Computed values

cubic Ba2YTaO6
functional: GW (G0W0@r²SCAN)
theoretical band gap: 5.53 eV
expt.: band gap 4.6 eV (powder, diffuse reflectance)

α-Ga2O3 (space group R-3c), interstitial O
functional: DD-RSH-CAM
zero phonon line (electron capture at charge +1): 3.59 eV
relaxation energy (electron capture at charge +1): 1.77 eV
mean phonon energy (electron capture at charge +1): 104 meV
lower bound on the Huang Rhys factor (electron capture at charge +1): 17.0
classical barrier to nonradiative capture (electron capture at charge +1): 0.47 eV
emission peak if radiative (electron capture at charge +1): 1.83 eV

CrTiV2O6 (space group R3)
functional: r2SCAN
Neel temperature: 409 K
mean field temperature: 644 K
Curie Weiss temperature: -345 K
magnon bandwidth: 146 meV
fastest magnon speed: 27 km/s

Ga0.75In0.25P/Ga0.8125In0.1875As heterojunction, coherently strained to (001)-oriented GaAs
functional: HSE06 + spin-orbit coupling
electron barrier from the first layer into the second: -0.434 eV
hole barrier from the first layer into the second: -0.450 eV
theoretical first layer's gap: 1.919 eV
theoretical second layer's gap: 1.035 eV

Sn2PtS3Se3 (space group P3m1), 2 GPa
functional: BEEF-vdW
volume: 23.0 Å³/atom

Li2Sn(OH)6·2H2O (space group P2_1/c), at T = 300 K
functional: r²SCAN+rVV10
lattice thermal conductivity in 100 nm grains: 4.2 W/(m K)
isochoric heat capacity: 2.62 MJ/(m³ K)

niobium nitride (100) (Fm-3m)/boron subarsenide (10-11) (R-3m) interface
functional: r²SCAN+rVV10
shortest distance across: 2.43 Å
interface dipole: -2.44 eV

gallium nitride/a-Ho0.9Zr0.1O1.13N0.28 interface
functional: r²SCAN with hybrid band edges
remark: a learned potential made the glass; this method failed a lab check: barrier for electrons; 4f levels left out
electron barrier: 1.25 eV

Zr2Co2In (space group P4/mbm), neutral In monovacancy, In-rich chemical potentials
functional: r2SCAN
remark: ends as Co on In's site beside a vacancy of Co
unrelaxed formation energy: 3.44 eV
change of net moment: 0.6 μB

Li3Nd3W2O12 (space group Ia-3d)
functional: r2SCAN
highest phonon frequency: 811 cm-1
mean phonon frequency: 374 cm-1
Debye temperature of the mean phonon frequency: 717 K
widest phonon gap: 69 cm-1
zero point energy: 69.5 meV/atom
isochoric specific heat at 298 K: 0.368 J/(g K)

C8H22N8NiO10 (space group P-1)
functional: r²SCAN+rVV10
energy above hull: 110 meV/atom
cohesive energy: 4.40 eV/atom
density: 1.93 g/cm³

NiSc2N2 (space group I4/mmm)
functional: r2SCAN
volume: 11.7 Å³/atom

Ba2InO4 (space group I4/mmm)
functional: r2SCAN
theoretical whole band gap of the insulating spin: 4.37 eV

Hf5Ru4Ir (space group P4/mmm)
functional: r2SCAN
permittivity at 633 nm (ε1): 3.6
permittivity at 633 nm (ε2): 20

Ga4SnO7 (space group Pmn2_1)
functional: r2SCAN
elastic constant (C11): 98.1 GPa
elastic constant (C12): 31.0 GPa
elastic constant (C13): 17.0 GPa
elastic constant (C22): 103 GPa
elastic constant (C23): 15.9 GPa
elastic constant (C33): 67.3 GPa

defect chalcopyrite HgGa2Se4
functional: r²SCAN+rVV10
shear modulus: 21 GPa
Young's modulus: 55 GPa

gamma-PdCl2
functional: r²SCAN+rVV10
vibrational free energy (50 K): 36 meV/atom
vibrational free energy (100 K): 32 meV/atom
vibrational free energy (200 K): 13 meV/atom
vibrational free energy (298 K): -15 meV/atom
vibrational free energy (600 K): -145 meV/atom
vibrational free energy (1000 K): -375 meV/atom

SrIr2Al3 (space group Cmcm)
functional: r2SCAN
remark: metallic, and in good metals electrons carry most of the heat
bulk over shear modulus: 2.13
longitudinal sound speed: 4.73 km/s
transverse sound speed: 2.54 km/s
mean sound speed: 2.84 km/s
Debye temperature: 317 K
minimum lattice thermal conductivity: 0.77 W/(m K)

InCl3 (space group C2/m)
functional: BLYP
remark: it relaxed far from the starting structure
lattice constant a: 6.740 Å
lattice constant b: 11.673 Å
lattice constant c: 11.038 Å
cell angle β: 101.51 degrees
expt.: a = 6.415, b = 11.09, c = 6.292 Å (229.99 K, X-ray diffraction, on the paper's own axes)

YBi15Ti12O48 (space group P1)
functional: HSE06
theoretical band gap: 3.74 eV

Ba6TeSe3S2 (space group C2/m), free holes
functional: HSE06 + spin-orbit coupling
Seebeck coefficient at 300 K (doping 1e+18 per cm³): 464 μV/K
Seebeck coefficient at 300 K (doping 1e+19 per cm³): 270 μV/K
Seebeck coefficient at 300 K (doping 1e+20 per cm³): 97 μV/K
Seebeck coefficient at 300 K (doping 1e+21 per cm³): 31 μV/K

ordered AgCd0.5Zn1.5GaS4 (space group P1), Li-on-Zn substitution, lattice site 1a (0.49 0.83 0.76), growth environment most favourable for its incorporation
functional: r²SCAN with HSE06 band edges
formation energy with Fermi level at valence band top (charge +1): 1.26 eV
formation energy with Fermi level at valence band top (charge 0): 1.15 eV
formation energy with Fermi level at valence band top (charge -1): 1.28 eV

YRhSb (space group Pnma)
functional: r2SCAN
quadrupole coupling size (Sb): 104 MHz
highest NQR line (Sb): 31.0 MHz

Zr2Pd2InSb (space group I-42d), at T = 600 K
functional: r2SCAN
median free path (heat carriers): 35 nm
median speed (heat carriers): 2.5 km/s
median lifetime (heat carriers): 10 ps